Simulation summary

AgSe8Ti4 (F-43m) was studied in HSE06, where its calculated band gap equals 0.29 eV.

Within r²SCAN, Ca2MgO6Pt (C2/m) is found to have a plasma energy ħω_p of 1.76 eV, a root mean square (RMS) electron velocity on the Fermi surface of 2.02 ×10⁵ m/s, a λ × ρ0 of 34.4 ×10⁻¹⁶ Ω m², a smallest intraband plasma frequency of 1.58 eV, a largest intraband plasma frequency of 1.91 eV and a resistivity scaling figure of merit ρλ for the best axis of 30.8 ×10⁻¹⁶ Ω m².

C2221 Y3TaO7 (110) deposited on P-3m1 HfSe2 (0001) was studied in r2SCAN+rVV10 with HSE06 band edges, where its Ev(film) - Ev(substrate) equals -2.60 eV and its Ec(film) - Ec(substrate) equals 1.47 eV.

In experiments on Cr (Im-3m), the band gap is 0 eV (a metal, no gap). α-elemental chromium (NSP calculation) was studied in r²SCAN, where its calculated band gap equals 0.00 eV.

FeMnTiV (F-43m) was studied in r²SCAN, where its R(450 nm) equals 49 %, its R(550 nm) equals 51 %, its R(633 nm) equals 53 % and its R(650 nm) equals 53 %.

Mg4PdIn2 (Cmmm) was studied in r²SCAN, where its L* equals 85, its redness (a*) equals -1, its CIELAB b* (+ yellow, − blue) equals -1 and its chroma C* equals 1.

Experiment gives CuB2O4 (I-42d) a volume of 8.82 Å³/atom (diffraction). santarosaite (copper(II) metaborate) was studied in BLYP, where its volume per atom equals 9.3 Å^3/atom.

ordered AgIn0.5Ga0.5Te2 (I-42m) was studied in r2SCAN+rVV10, where its distance to the convex hull equals 18 meV per atom, its atomization energy per atom equals 3.05 eV per atom, its mass per unit volume equals 5.96 g cm⁻³ and its heat of formation with spin-orbit effects included equals -0.289 eV per atom.

CuO8P2Sn (P21/m) was studied in r2SCAN+U, where its Vzz at the Cu nucleus equals 17.8 ×10²¹ V/m², its asymmetry parameter η of the Cu EFG tensor equals 0.61, its magnitude of CQ(Cu) equals 94.7 MHz, its highest ν_NQR(Cu) equals 50.2 MHz, its Vzz at the Sn nucleus equals 10.1 ×10²¹ V/m² and its asymmetry parameter η of the Sn EFG tensor equals 0.41.

Within r2SCAN shifted to the HSE06 gap, Ba3O6RhTl (R-3c) is found to have a calculated onset energy in excess of the band gap Eg of 0.69 eV, a photon energy hν at the 10 per micron onset of direct absorption of 2.82 eV, a direct-transition absorption coefficient α(589 nm) of 0.00 per μm and an ideal solar cell efficiency η (thickness L = 0.5 μm, direct absorption) of 7.5 %.

a Fm-3m Cu (100) contact to Pm-3m Mg3NF3 (100), coincidence cell 2 was studied in r2SCAN+rVV10 with HSE06 band edges (remark: this method failed a lab check: a barrier's change between two metals on one substrate), where its n-type barrier height equals 2.27 eV and its p-type barrier height equals 3.21 eV.

NZP-type O24P6SrZr4 (temperature: 300 K) was studied in r²SCAN, where its isochoric volumetric heat capacity equals 1.85 MJ/(m³ K).